η-AuSn4 (#68) (+2% biaxial strain parallel to (001)) was studied in DFT (PBEsol), where its volume equals 25.4 Å³/atom. Experimentally, unstrained AuSn4 (Aea2) has a volume of 24.84 Å³/atom (diffraction). Cu2Mn3Te4 (#60) was studied in DFT (r2SCAN), where its volume equals 24.9 Å³/atom. open-framework silicon (Si24) (#63) (-1% biaxial strain parallel to (010)) was studied in hybrid DFT (HSE06), where its volume equals 21.3 Å³/atom. Experiment gives unstrained Si (Fd-3m) a volume of 20.02 Å³/atom (298 K, diffraction). Within r²SCAN+U, Mg2FeO2(BO3) (#55) is found to have a volume of 9.5 Å³/atom. Y2Ni3In5 (#36) was studied in DFT (r2SCAN), where its volume equals 19.7 Å³/atom. Within DFT (r2SCAN), Sn24O47 (#38) (without spin polarization) is found to have a volume of 12.3 Å³/atom. Within DFT (r2SCAN), CdMo3Se4 (#2) is found to have a volume of 21.0 Å³/atom. Ga2BiSbO8 (#71) was studied in MACE-MPA-0 (machine-learned potential), where its volume equals 11.8 Å³/atom. silver indium sulfide (#12) was studied in DFT (PBEsol) (remark: doubtful: it relaxed to a cell whose proportions differ from the given one's by over 8%), where its volume equals 23.6 Å³/atom. In experiments on AgInS2 (R-3m), the volume is 19.76 Å³/atom (diffraction). YRh4Ag (#216) was studied in DFT (r2SCAN), where its volume equals 16.7 Å³/atom. Within DFT (r2SCAN), Ca2Pd4InSn3 (#115) is found to have a volume of 22.2 Å³/atom. Fe2In3 (#164) (+1% biaxial strain parallel to (0001)) was studied in PET-OMat-S (machine-learned potential), where its volume equals 19.8 Å³/atom. Within r²SCAN+rVV10, LaInBiSb (C2/m) is found to have a volume of 30.4 Å³/atom. Within r²SCAN+U, Li5Cu2Fe5O12 (#5) is found to have a volume of 9.2 Å³/atom. Na2MgMnCl6 (#146) was studied in r²SCAN+U, where its volume equals 22.6 Å³/atom. Hf3S2SeTe3 (#146) (-1% biaxial strain parallel to (0001)) was studied in HSE06+D3(BJ), where its volume equals 24.8 Å³/atom. Ba8Sb3PI4 (R-3m) was studied in r²SCAN+rVV10, where its volume equals 43.9 Å³/atom. Within r²SCAN+rVV10, ilmenite NaBiO3 (R-3) is found to have a volume of 14.1 Å³/atom. When it is measured, the volume is 14.30 Å³/atom (diffraction). Ag2HfWO6 (#146) was studied in TPSS, where its volume equals 13.8 Å³/atom. YCuMg14O16 (#123) was studied in DFT (r2SCAN), where its volume equals 9.8 Å³/atom. Cs2GeP2 (#72) was studied in MS-PBEl, where its volume equals 36.6 Å³/atom. Within DFT (PBEsol), YV2Ga2 (#139) (at 10 GPa) is found to have a volume of 15.8 Å³/atom. Within DFT (r2SCAN), BaPd3Ti4O12 (#197) is found to have a volume of 11.0 Å³/atom. Within DFT (r2SCAN), LaEuCuS3 (#62) is found to have a volume of 21.8 Å³/atom.